First-principles data

PET-OMat-S+D3(BJ) (machine-learned potential) predicts that InAl5As6 (indium aluminum arsenide) (C222) has a mean atomic volume of 24 Å³ per atom.

r2SCAN+rVV10 predicts that Co2AsTe2 (P63/mmc) has a mean atomic volume of 19 Å³ per atom.

r2SCAN gives europium carbodiimide (Pnma) a mean atomic volume of 16 Å³ per atom.

PET-OMat-S (machine-learned potential) gives B2 CoGa (+0.75% biaxial strain in the (111) plane) a mean atomic volume of 12 Å³ per atom. In experiments on unstrained CoGa (Pm-3m), the volume is 11.92 Å³/atom (diffraction).

r2SCANh gives CuGeAsSe (R3m) a mean atomic volume of 22 Å³ per atom.

HSE06 predicts that ordered Cs0.5Rb0.5NaZrO3 (Amm2) has a mean atomic volume of 17 Å³ per atom.

PET-OMAD-S (machine-learned potential) gives Rh10TiGe5 (Pm) a mean atomic volume of 14 Å³ per atom.

r2SCAN gives AlSi29C29N (Cm) a mean atomic volume of 10 Å³ per atom.

PBEsol predicts that CaMgCo4 intermetallic (F-43m) (+0.75% uniaxial strain along [001]) has a mean atomic volume of 14 Å³ per atom.

PBEsol gives SmCo2Ge2 (samarium cobalt germanide) (I4/mmm) a mean atomic volume of 16 Å³ per atom.

PBEsol gives Ca2SnGeO6 (I4/m) a mean atomic volume of 11 Å³ per atom.

r2SCAN+rVV10 gives BiOS (P4/nmm) a mean atomic volume of 19 Å³ per atom.

r2SCAN+rVV10 gives ordered Ba0.25Sr0.75AgBi (P-3m1) a mean atomic volume of 30 Å³ per atom.

MACE-MPA-0 (machine-learned potential) gives ZrPtAg2 intermetallic (Cmcm) a mean atomic volume of 18 Å³ per atom.

MACE-MPA-0 (machine-learned potential) predicts that ordered Mg0.5Cd0.25Zn0.25Se (P-4m2) (-1% biaxial strain in the (110) plane) has a mean atomic volume of 27 Å³ per atom.

PET-MAD-S 1.6 (machine-learned potential) gives ordered MgTe0.25Se0.25S2.5 (P-1) a mean atomic volume of 21 Å³ per atom.